Values from experiment

By experiment, one obtains for BaHfS3 (Pnma, Z = 4, quoted experimental cell) a unit-cell volume of 485.4 Å³.